Computed values

We ran HSE06 hybrid DFT on Cs₂Po [P4₂/mnm] and found that its calculated min. direct gap is 1.75 eV. When Mg₂Rh₃Bi [P-3m1] is calculated with r2SCAN meta-GGA, the ρ is 9.79 g/cm^3, the E_coh is 4.10 eV/atom and the electronic DOS g(E_F) is 0.40 per eV per atom. We ran r2SCAN meta-GGA on CaLu₂C₆ [C2/m] (spin polarization neglected) and found that its ρ is 6.34 g/cm^3, its E_coh is 6.52 eV/atom and its electronic DOS g(E_F) is 0.17 per eV per atom. When Pd4PtSnP [P4/mmm] is calculated with r2SCAN meta-GGA, the magnetic moment is 0.00 μ_B/atom. When ScCrFeSi₂ [Pbcm] is calculated with PBEsol+DMFT at 600 K with a fixed double counting, the smaller of the magnetic-ion shares of the valence and conduction band edge states in DMFT, taken as 0 when no gap exists or a wide band sets it is 0.0 %. When TiNiSb [F-43m] is calculated with DFT (PBEsol), the cell volume per atom is 16.9 Å^3/atom. Experimentally, it has a volume of 16.87 Å³/atom (diffraction). We ran r2SCAN+rVV10 on Sr₂Bi [I4/mmm] (remark: doubtful: it includes the strain energy of another functional's geometry) and found that its formation energy is -0.93 eV/atom. When Li₄Ni₃GaGe₂ [R3m] is calculated with r2SCAN meta-GGA, the cell volume per atom is 12.0 Å^3/atom. We ran mBJ on Cs6Tl2Pb3Sn4 [P1] and found that its calculated offset of the smallest direct gap above E_g from the modified Becke–Johnson (mBJ) potential is 0.08 eV. When SrMg₂Br₆ [R-3] is calculated with HSE06+D3, the calculated min. direct gap is 5.42 eV, the ρ is 3.98 g/cm^3 and the energy relative to competing phases is 48 meV per atom. When Ba2YCl7 [P21/c] is calculated with r2SCAN+rVV10, the formation energy is -2.92 eV/atom. When RbKTeO₃ [P-3] is calculated with r2SCAN meta-GGA, the ρ is 3.90 g/cm^3, the energy relative to competing phases is -4 meV per atom and the E_coh is 3.69 eV/atom. We ran r2SCAN meta-GGA on Y₃FeNi₈ [R-3m] and found that its calculated electronic band gap is 0.00 eV. We ran DFT-LDA on rock-salt ZnO [Fm-3m] (P = 6 GPa) and found that its calculated minimum direct band gap is 2.523 eV. In the lab, ZnO (wurtzite, P63mc) at ambient pressure shows a band gap of 3.37 eV. When L12 LaPd₃ is calculated with DFT (PBEsol), the phonon-limited resistivity along the most conductive direction at 300 K is 7.44 μΩ·cm, the maximum-to-minimum directional resistivity ratio is 1.00, the phonon-limited electrical resistivity at 77 K from the Ziman formula is 1.42 μΩ·cm, the phonon-limited TCR at 300 K is 0.35 % per K, the Drude scattering time τ at 300 K is 31.4 fs and the PBEsol plasma energy is 4.58 eV. When Ag₂PdO₂ [Immm] is calculated with r2SCAN+rVV10, the calculated electronic band gap is 0.28 eV.